First-principles data

| compound | space group | system | theory | result | expt. |
|---|---|---|---|---|---|
| BaBiBO₄ (barium bismuth oxyborate) | C2/m | - | DFT-PBEsol | formation energy per atom -2.26 eV per atom | - |
| rubidium platinum oxide (RbPtO₂) | Cmcm | - | DFT (r2SCAN) | hole mass parallel to the c-axis 0.50 m₀ | - |
| beta-Ca2SiO4 | P21/c | interstitial H | DD-RSH-CAM | transition level ε(1−/1+) measured from the VBM 5.65 eV; transition level ε(1−/1+) measured down from the CBM 2.91 eV | - |
| Sr₂GaGeN | P2₁/m | point defect La(Sr), Wyckoff position 2e (0.2, 0.25, 0.97), at the chemical potential limit most favorable to the defect | r²SCAN with HSE06 band edges | formation energy with the Fermi level at midgap 0.02 eV | - |
| MgCu2-type NdPt₂ | - | - | SCAN | formation energy per atom -1.26 eV per atom | formation enthalpy = -293.8 kJ/mol (powder, direct synthesis calorimetry) |
| intermetallic AgAu₅Al | P4/mmm | - | DFT (r2SCAN) | 11 component of the elastic stiffness tensor in Voigt notation 153 GPa; 12 component of the elastic stiffness tensor in Voigt notation 112 GPa; 13 component of the elastic stiffness tensor in Voigt notation 120 GPa; 33 component of the elastic stiffness tensor in Voigt notation 151 GPa; 44 component of the elastic stiffness tensor in Voigt notation 39.0 GPa; 66 component of the elastic stiffness tensor in Voigt notation 14.6 GPa | - |
| Al(TeO₃)F | P2₁/c | - | DFT (r2SCAN) | first-order pressure coefficient of the electronic gap -4.9 meV/GPa; calculated band-gap deformation potential dE_g/d ln V 0.41 eV; calculated derivative of the smallest direct gap with respect to ln V 0.46 eV; bulk modulus B 84.1 GPa | - |
| KCoRhCl6 | C2 | - | r²SCAN+U+rVV10 | magnetic moment per atom 0.33 μB/atom | - |